| formula | symmetry | experimental value | theory | remark | result |
|---|---|---|---|---|---|
| TmRhSn | P-62m, #189 | - | r2SCAN | - | interband ε2 (0.5 eV) 44; interband ε2 (0.75 eV) 27; interband ε2 (1 eV) 16; interband ε2 (1.25 eV) 15; interband ε2 (1.5 eV) 18; interband ε2 (2 eV) 14 |
| Sr2ZnAs2 | Cmc21, #36 | - | r2SCAN+rVV10 and r2SCAN | - | electron Frohlich coupling 0.459; electron polaron binding 11 meV; electron polaron mass 0.16 m_e; hole Frohlich coupling 0.796; hole polaron binding 18 meV; hole polaron mass 0.38 m_e |
| Ba2GaSn4 | P21/m, #11 | - | r2SCAN | - | field gradient Vzz (Ga) -7.11 ×10²¹ V/m²; field gradient's asymmetry (Ga) 0.81; quadrupole coupling size (Ga) 29.4 MHz; highest NQR line (Ga) 16.2 MHz |
| ordered Y2Sn0.5Ge0.5N | P-6m2, #187 | - | r2SCAN | - | volume 20.0 Å³ per atom |
| MgTe | P-3m1 | MgTe (F-43m): band gap = 3.5 eV (quoted in the Experimental column of Table 1) | r2SCAN+rVV10 | - | computed least direct gap 2.51 eV |
| film of a-Hf2La2O7 on GaN | - | - | r2SCAN with hybrid band edges | a learned potential made the glass; this method failed a lab check: barrier for electrons | electron barrier 1.92 eV |
| CaCoO3 | P-1 | - | r2SCAN+U | - | electron density of states mass 14 m_e; effective density of conduction states at 300 K 1.3e+21 per cm³; distance to the next conduction band of its spin 0.00 eV; hole mass 5.2 m_e; hole density of states mass 7.2 m_e; effective density of valence states at 300 K 4.8e+20 per cm³ |
| RbFeCrTe3 | P21/m, #11 | - | r2SCAN+rVV10 | - | states at the Fermi level 0.19 per eV per atom |
| SrGeN2 | C2/c, #15 | - | r2SCAN | - | gap slope with pressure 13.1 meV/GPa; computed gap slope with log volume -1.62 eV; computed least direct gap slope with log volume -1.93 eV; hydrostatic bulk modulus 124 GPa |
| C22H19CuN3O5S | P1, #1 | - | r2SCAN+rVV10 | - | field gradient Vzz (Cu) -5.97 ×10²¹ V/m²; field gradient's asymmetry (Cu) 0.27; quadrupole coupling size (Cu) 31.8 MHz; highest NQR line (Cu) 16.1 MHz; field gradient Vzz (S) 0.89 ×10²¹ V/m²; field gradient's asymmetry (S) 0.56 |
| YAu2Si2 | I4/mmm, #139 | - | r2SCAN | - | field gradient's asymmetry (Si) 0.00 |
| MoGaO3 | P21/m, #11 | - | SCAN | not the ground state; doubtful: it includes the strain energy of another functional's geometry | energy of formation -1.79 eV per atom |
| ordered Ba0.8Ca0.2S | R-3m, #166 | - | r2SCAN+rVV10 | - | mean Bader basin volume (Ba) 27.2 Å³; mean Bader basin volume (Ca) 14.6 Å³; mean Bader basin volume (S) 36.4 Å³ |
| LuBiO3 | R3c | - | r2SCAN | - | energy of formation -2.53 eV per atom |
| Cu3Fe4(PO4)6 | P-1, #2 | - | r2SCAN+U | - | elastic constant (C44) 49.6 GPa; elastic constant (C55) 49.9 GPa; elastic constant (C66) 49.7 GPa; elastic constant (C14) -4.7 GPa; elastic constant (C15) -11.6 GPa; elastic constant (C16) 3.1 GPa |
| Ba8Sc2Cr4Hf5V2As2O20 | P4/mmm, #123 | - | r2SCAN | - | bulk modulus 123 GPa |